Simulation summary

Ca2MoSeO8 [I-4] | PET-MAD-S 1.6 (machine-learned potential) | volume 12.7 Å³/atom
LaYBiTe [R3m] | r2SCAN+rVV10 | volume 32.5 Å³/atom
Ni6CuCo [P4/mmm] | PBEsol | volume 10.5 Å³/atom
TiNb2C2 [C2/m] | r²SCAN | volume 12.8 Å³/atom
Nb6PdPt [I4/mmm] | r²SCAN | volume 17.3 Å³/atom
ErPt2 [Fd-3m] | r²SCAN | volume 18.3 Å³/atom; vs experimental value: volume = 18.11 Å³/atom (diffraction)
Ba8PdAu2 [C2/m] | r²SCAN | volume 49.1 Å³/atom
SrCa4Pd2 [P2_1/m] | r²SCAN | volume 31.2 Å³/atom
La2PdAs2 [P6_3/mmc], at 1.5 GPa | WC | volume 24.3 Å³/atom
GeTeS [Pmmn] | r2SCAN+rVV10 | volume 27.2 Å³/atom
Ti4N3 [I4/mmm] | PBEsol | volume 10.6 Å³/atom
zinc-blende ZnS [F-43m], -1% [001] uniaxial strain | vdW-DF3-opt1 | volume 19.3 Å³/atom; vs experimental value: unstrained ZnS (F-43m): volume = 19.78 Å³/atom (diffraction)
Hg4SSeTe2 [I-4], (100) plane strained biaxially by +0.8% | MACE-MPA-0 (machine-learned potential) | volume 33.1 Å³/atom
MgAg2SiS4 [I-4] | AM05 | volume 21.2 Å³/atom
ZrCo6Ge4Si2 [P-6m2], (0001) plane strained biaxially by +1% | r²SCAN | volume 12.7 Å³/atom
NaPt2Te3 [R-3m] | r²SCAN | volume 28.2 Å³/atom
KCu2NbSe4 [Ama2] | r2SCANh | volume 26.3 Å³/atom; vs experimental value: volume = 25.42 Å³/atom (diffraction)
HfP2S6 [Fdd2] | r²SCAN | volume 27.7 Å³/atom
Fr2Li3At5 [C2/m] | r2SCAN+rVV10 | volume 42.0 Å³/atom
Sc4Rh5In [P4/mmm] | r²SCAN | volume 16.5 Å³/atom
CsNa2Bi [Pmmn] | r²SCAN | volume 41.0 Å³/atom
Zr2CoNi [Amm2] | r²SCAN | volume 16.4 Å³/atom
ordered Cu3Sn0.5Si0.5 [Pmm2] | r²SCAN | volume 12.9 Å³/atom
MgGeAs2 [I-42d], at 4.5 GPa | HSE06 | volume 23.1 Å³/atom